{"formula": "Tb2Au2In", "sg": "No. 127", "xc": "r²SCAN", "density of states at the Fermi level [per eV per atom]": 0.64}
{"formula": "LaRhNiGa2", "sg": "No. 119", "xc": "PET-OMat-S (machine-learned potential)", "remark": "without LO-TO splitting", "maximum zone-center phonon frequency (no LO-TO splitting) [cm-1]": 247}
{"formula": "RbSmS2(10-14)/AlO2H(100) heterointerface", "xc": "r2SCAN+rVV10 with HSE06 band edges", "remark": "4f levels left out", "hole barrier from RbSmS2 into AlO2H [eV]": 2.67, "electron barrier from AlO2H into RbSmS2 [eV]": -2.09}
{"formula": "Ca5Al2Bi6", "sg": "No. 55", "xc": "r2SCAN+rVV10", "resistivity–mean free path product along the worst axis [×10⁻¹⁶ Ω m²]": 216}
{"formula": "Ni7Rh2Cu2", "sg": "No. 2", "xc": "r2SCAN+SOC", "spin-only magnetisation [T]": 0.64}
{"formula": "chalcopyrite ZnSnAs2", "sg": "I-42d", "xc": "HSE", "calculated minimum direct band gap [eV]": 0.663, "measured": "band gap = 0.7 eV (polycrystal, thermal gap from Arrhenius slope of high-temperature conductivity)"}
{"formula": "Pm-3m LiTl(111) on P63/mmc K3Bi(10-10)", "xc": "r2SCAN+rVV10", "remark": "this method failed a lab check: work of separation", "work of separation (WoS) [J/m²]": 0.63}
{"formula": "C14H15NO2S", "sg": "No. 2", "xc": "r2SCAN+rVV10", "cell volume per atom [Å³ per atom]": 9}
{"formula": "C4H4BrCsN2O3", "sg": "No. 14", "xc": "r2SCAN+rVV10", "F_vib including zero-point energy at 50 K [meV/atom]": 168, "F_vib including zero-point energy at 100 K [meV/atom]": 165, "F_vib including zero-point energy at 200 K [meV/atom]": 155, "F_vib including zero-point energy at 298 K [meV/atom]": 139, "F_vib including zero-point energy at 600 K [meV/atom]": 69, "F_vib including zero-point energy at 1000 K [meV/atom]": -65}
{"formula": "ZnPbP2", "sg": "I-42d", "case": "+1% biaxial strain in the (001) plane", "xc": "GGA-PBEsol", "strain-induced change in total energy [meV/atom]": 1.316, "mean in-plane stress σ∥ (positive = tensile) [GPa]": 0.873}
{"formula": "Y3Mg3Rh2Cu", "sg": "P-62m", "xc": "r²SCAN", "electric field gradient Vzz at Y [×10²¹ V/m²]": 3.82, "EFG asymmetry (Y)": 0.64, "electric field gradient Vzz at Mg [×10²¹ V/m²]": -0.45, "EFG asymmetry (Mg)": 0.13, "magnitude of the Mg quadrupole coupling constant [MHz]": 2.15, "highest Mg NQR frequency [MHz]": 0.644}
{"formula": "Mg3AgIn12", "sg": "No. 123", "case": "neutral interstitial N (N_i), 32 atoms per supercell", "xc": "r²SCAN", "largest host-atom relaxation distance [Å]": 0.370}
{"formula": "W2MoCo3", "sg": "No. 25", "case": "biaxially strained by -1.2% in the (010) plane", "xc": "HSE", "remark": "doubtful: the k-mesh, or the interpolation on it, may be too coarse", "average DOS within approximately ±0.2 eV of the Fermi level [states/eV per atom]": 0.610}
{"formula": "Ba2Pt4Sn3As", "sg": "No. 115", "xc": "r²SCAN", "formation energy [eV atom⁻¹]": -0.8}
{"formula": "MnIr3Al2", "sg": "No. 164", "xc": "GGA-PBEsol", "C13 [GPa]": 144.6, "C33 [GPa]": 455.4, "C44 [GPa]": 109.0, "maximum site-projected spin moment [Bohr magnetons]": 3.376, "magnetocrystalline anisotropy energy (positive for an easy axis) [meV/atom]": 0.328, "magnetocrystalline anisotropy energy density (positive for an easy axis) [MJ/m³]": 3.918}
{"formula": "MoIr2", "case": "(001) film, about 11 Å thick ({0001} on the underlying hexagonal axes), with Co for the outermost Ir", "xc": "GGA-PBEsol", "calculated energy gap [eV]": 0.0}
{"formula": "silver(II) disulfate (AgS2O7)", "sg": "No. 2", "case": "300 K", "xc": "r²SCAN", "phonon frequency at 50% of cumulative κ_lat (grain size 100 nm) [cm-1]": 45}
{"formula": "YbNi2Ge", "sg": "No. 194", "xc": "r²SCAN", "occupation n_4s per Ge atom": 1.3, "band center ε_4s − EF of occupied Ge states [eV]": -9.68, "occupation n_4p per Ge atom": 3.2, "band center ε_4p − EF of occupied Ge states [eV]": -3.74}
{"formula": "glassy InAsTe (atomic ratio In:As:Te = 20:8:72)", "xc": "r2SCAN+rVV10", "remark": "a learned potential made the glass; this method failed its lab check; its conductivities tend to be low", "κAF(100 K) [W/(m K)]": 0.127, "κAF(150 K) [W/(m K)]": 0.132, "κAF(200 K) [W/(m K)]": 0.134, "κAF(250 K) [W/(m K)]": 0.135, "κAF(400 K) [W/(m K)]": 0.136, "κAF(500 K) [W/(m K)]": 0.136}
{"formula": "Mn2Ni3Al5", "sg": "No. 12", "xc": "r²SCAN", "maximum magnetic moment on an individual atom [Bohr magnetons]": 2.88, "magnetisation μ0M [T]": 0.00, "abs((N_↑ − N_↓)/(N_↑ + N_↓)) at EF [%]": 0.00, "measured": "Ni0.6Mn0.4Al (alloy, Pm-3m): saturation moment per atom = 0.255 μB (4 K, vibrating sample magnetometry)"}
{"formula": "SrMg2SbBi", "sg": "No. 156", "xc": "LDA", "C13 [GPa]": 23.79, "C33 [GPa]": 69.19, "C44 [GPa]": 30.05, "Poisson's ratio (Voigt–Reuss–Hill average)": 0.234, "longitudinal sound velocity vl (polycrystalline) [km/s]": 3.850, "polycrystalline shear wave velocity [km/s]": 2.270}
{"formula": "Ca2Ga2Si", "sg": "No. 12", "xc": "r²SCAN", "remark": "metallic, and in good metals electrons carry most of the heat", "B/G ratio": 1.30, "longitudinal elastic wave velocity (vl) [km/s]": 5.49, "shear wave velocity [km/s]": 3.38, "mean sound velocity vm [km/s]": 3.73, "TD [K]": 389, "theoretical minimum κL [W/(m K)]": 0.84}
{"formula": "BaAgScS3", "sg": "No. 62", "case": "interstitial H (H_i), at the defect's most favorable μ limit", "xc": "r2SCAN with HSE06 band edges", "ΔEf(q = +1) with the Fermi energy at the VBM [eV]": 0.46, "ΔEf(q = 0) with the Fermi energy at the VBM [eV]": 2.21, "ΔEf(q = -1) with the Fermi energy at the VBM [eV]": 3.24}
{"formula": "CaMn2Ge2", "sg": "No. 69", "xc": "SevenNet-l3i5 (machine-learned potential)", "cell volume per atom [Å³ per atom]": 18, "measured": "CaMn2Ge2 (I4/mmm): volume = 18.92 Å³/atom (diffraction)"}